Ce's electron affinity is 58 kJ/mol. The electron affinity of Pr is 11 kJ/mol.